- NaAlF4 (Cmcm, Z = 4, diffraction): cell volume (experimental) 284.1 Å³
- CePt3 (ordered Cu3Au type, Pm-3m, Z = 1): cell volume (experimental) 72.1 Å³
- YbS (Fm-3m, 8 atoms per cell): cell volume (experimental) 183.3 Å³
- LiIn (Fd-3m, 16 atoms per cell): cell volume (experimental) 312.5 Å³
- BeO (wurtzite, P63mc, 4 atoms per cell): cell volume (experimental) 27.59 Å³
- CdS (F-43m, 8 atoms per cell, X-ray diffraction): cell volume (experimental) 198.4 Å³
- CoH8I2O10 (P21/c, 42 atoms per cell, diffraction): cell volume (experimental) 459.6 Å³
- C4H5O3F3 (C2, 60 atoms per cell, 100 K, diffraction): cell volume (experimental) 611 Å³